## CsTa(PO₄)₂ [C2/m]
r2SCAN meta-GGA results
ρ: 4.11 g cm⁻³
energy above the convex hull of competing phases: -26 meV per atom
cohesive energy per atom: 5.87 eV atom⁻¹

## Rh2As [Fm-3m]
r2SCAN meta-GGA results
solar absorptance of a flat surface: 43 %
localized surface plasmon resonance quality factor −ε_1/ε_2 at 800 nm: 0.09
reflectance at 800 nm: 51 %
visible light transmittance of a film 10 nm thick: 26 %

## KBrF₆ [R3̄]
PBE0 results
calculated band-gap energy: 6.32 eV

## LiIS3 [P63]
DFT (PBEsol) results
frequency of the lowest Γ-point optical mode (negative values denote imaginary frequencies): 19.74 cm⁻¹
mean clamped-ion dielectric constant: 5.172
directionally averaged long-wavelength refractive index: 2.274

## VNbC [P3m1]
PET-OMAD-S (machine-learned potential) results
elastic stiffness constant C44: 44.95 GPa
Hill-averaged Poisson ratio: 0.349
longitudinal sound velocity v_l (polycrystalline): 6.466 km/s
polycrystalline shear wave velocity: 3.116 km/s
elastic Debye temperature θ_D: 452.8 K

## GaP:Be (10% InP, [Be] = 10^18.35 cm⁻³, growth temperature 1000 °C, anion share 0.45)
VASP (PBEsol with hybrid band edges) results
common logarithm of the number of holes per cubic centimeter: 18.25
μ − μ_sat: -0.580 eV

## GeO [P4/nmm]
HSE06 hybrid DFT results
heat of formation: -0.99 eV atom⁻¹
observed: GeO (phase not stated): formation enthalpy -255.4 kJ/mol, or -1.324 eV/atom (298 K)

## K₂LiP [Cmcm]
r²SCAN+rVV10 results
ρ: 1.72 g cm⁻³
energy above the convex hull of competing phases: -3 meV per atom
cohesive energy per atom: 2.27 eV atom⁻¹

## GeSiP2 [R3m]
HSE06 hybrid DFT results
calculated band-gap energy: 1.13 eV

## BaPt2Al2 [P4/nmm]
r2SCAN meta-GGA results
heat of formation: -0.96 eV atom⁻¹

## HfCo₂Si₂ [I4/mmm]
DFT (PBEsol) results
a-axis lattice constant: 3.689 angstrom
length of lattice vector c: 9.523 angstrom
ρ: 9.034 g cm⁻³
mean nearest-neighbour distance: 2.342 angstrom
mean bond length at the Hf site for 16-fold coordination: 2.932 angstrom

## Fe7As [Im-3m], double counting: fixed, kelvin: 1200
PBEsol+DMFT at 1200 K with a fixed double counting results
minimum of the magnetic-ion character at the VBM and at the CBM (DMFT, 0 if gapless or if the gap is set by a wide band): 0.0 %

## HgCrO4 [I41/amd]
HSE06 hybrid DFT results
calculated band-gap energy: 3.17 eV

## B2 PdCu [Pm-3m], +1% uniaxial strain along [110]
DFT (PBEsol) results
remark: without LO-TO splitting
highest optical phonon frequency at Γ: 226 cm⁻¹

## K₃Ag₃As₂ [R3̄m]
HSEsol results
volume: 27.2 Å³ per atom
observed: volume 27.64 Å³/atom (diffraction)

## InSbSTe₂ [R3m], 2D slab, N = 2 layers
revPBE+D3 results
remark: doubtful
work function: 5.47 eV

## Zr₆NiGa₂ [P6̄2m]
r2SCAN meta-GGA results
volume: 19.9 Å³ per atom

## TaRuN [P4/nmm]
DFT (PBE) results
heat of formation: -0.56 eV atom⁻¹

## Rb2Br3ClF2 [P4mm]
r2SCAN meta-GGA results
volume: 29.3 Å³ per atom

## fluorite-type PtGa2 [Fm-3m]
r2SCAN meta-GGA results
frequency of the lowest Γ-point optical mode (negative values denote imaginary frequencies): 164.7 cm⁻¹

## rhombohedral perovskite LaAlO₃, ion: Ni2+, site: Al
NEVPT2 results
d–d excitation energy to the ³T_2(F) state of nickel(II): 1.49 eV
d–d excitation energy to the ³T_1(F) state of nickel(II): 2.45 eV
Ni²⁺ ³T_1(P) band position: 3.97 eV

## Sr₂BN₂Cl [R3̄m]
HSE06@PBE results
calculated band-gap energy: 3.60 eV

## PtSnSe [R3]
r2SCAN meta-GGA results
ε(0): 27.6

## Ta₃WBTe₄ [Ima2], NM calculation
r²SCAN+rVV10 results
ρ: 9.39 g cm⁻³
cohesive energy per atom: 5.96 eV atom⁻¹
DOS(E_F): 0.349 per eV per atom

## zinc-blende InP [F-43m]
DFT (PBEsol) results
calculated lowest direct band-gap energy E_dir: 0.558 eV
observed: band gap 1.35 eV (cubic (-43m))

## NaCaRh₂In₂ [P2₁/m]
r2SCAN meta-GGA results
calculated band-gap energy: 0.00 eV

## CsLaNb₂O₇ [P4/mmm], uniaxial [100] strain of -1%
r2SCAN meta-GGA results
electron effective mass: 0.55 mₑ

## LaAl2Sb2 [P-3m1]
PET-OMat-S (machine-learned potential) results
volume: 27.3 Å³ per atom

## Zr₂CP [P3̄m1]
PET-OMat-S (machine-learned potential) results
remark: without LO-TO splitting
highest optical phonon frequency at Γ: 498 cm⁻¹

## Sn₄SbSe₃ [Pm3̄m]
r2SCAN meta-GGA results
net spin moment: 0.00 μ_B/atom

## LiBeF3 [I41/a]
r²SCAN0 results
calculated min. direct gap: 12.39 eV
ρ: 2.86 g cm⁻³
energy above the convex hull of competing phases: 73 meV per atom

## Ti2Ni2In [P4/mbm]
r2SCAN meta-GGA results
heat of formation: -0.44 eV atom⁻¹